Simulation summary

CrCu₂S₄ (#74) by r2SCAN => volume 16.7 Å³ per atom
Si₃Y (#221) by PBEsol => theoretical band gap 0.00 eV
Ca₃OSi (#74), ε_[100] = +1%, uniaxial by evGW@r²SCAN => theoretical smallest direct gap 0.929 eV [experiment: unstrained Ca3OSi (Imma): band gap = 0.87 eV (powder, diffuse reflectance)]
GeO (Pmn21) by HSE06 + SOC => undoped conductivity over relaxation time (900 K) 0.00049 ×10¹⁸ per Ω m s
C15 HfFe2 (Fd-3m) by r2SCAN => states at the Fermi level 0.47 per eV per atom
MoNb₂O₈ (#1) by r²SCAN shifted to the HSE06 gap => refractive index at long wavelengths 2.19, electronic permittivity 4.80, refractive index at 589 nm 2.27, birefringence at long wavelengths 0.136, birefringence at 589 nm 0.152, Abbe number 20
BiF₅ (#87) by HSE06 => electronic permittivity 2.48, refractive index 1.57, birefringence 0.002, reflectance below the gap 0.050, electronic polarisability 6.65 Å³ per formula unit
FeO₃Si orthopyroxene by HSEsol => volume 10.8 Å³ per atom [experiment: volume = 10.94 Å³/atom (297 K, diffraction)]
P₄Sr₅ (#64) by r²SCAN+rVV10 => energy above hull 0.0 meV/atom, cohesive energy 3.96 eV/atom, density 3.76 g/cm³
AgAuO₂Sr (#15) by SCAN+rVV10 => volume 17.1 Å³ per atom
CsTl2F3 (Pmc21) by r²SCAN+rVV10 => mean Bader charge (Cs) 0.90 e, mean Bader charge (Tl) 0.75 e, mean Bader charge (F) -0.80 e
Cl₃CuRb₂ (#62) by HSE06 => theoretical least direct gap 3.93 eV, theoretical band gap with spin-orbit coupling 3.89 eV
ordered NbSe₀.₅S₀.₅ (#25), m/n superlattice, m = 1, n = 1 by TPSS => density of states within about 0.4 eV of the Fermi level 0.613 states/eV per atom
AgO₈S₂Y (#11) by r2SCAN => elastic constant (C44) 10.4 GPa, elastic constant (C55) 18.9 GPa, elastic constant (C66) 9.4 GPa, elastic constant (C15) -0.7 GPa, elastic constant (C25) 9.2 GPa, elastic constant (C35) 8.3 GPa
O₅Ta₂ (#51), (203) surface, top layer 2 O, then TaO₂ by r2SCAN => filled surface states above valence top 0.67 eV, empty surface states below conduction bottom 0.20 eV, tensile surface stress averaged over directions 3.9 N/m
Pb3Pa2Se8 (C2/m) by r²SCAN+rVV10 shifted to the HSE06 gap => refractive index at long wavelengths 2.91, electronic permittivity 8.45, refractive index at 589 nm 3.45, birefringence at long wavelengths 0.516, birefringence at 589 nm 0.914, onset of direct absorption at 1 per μm 2.01 eV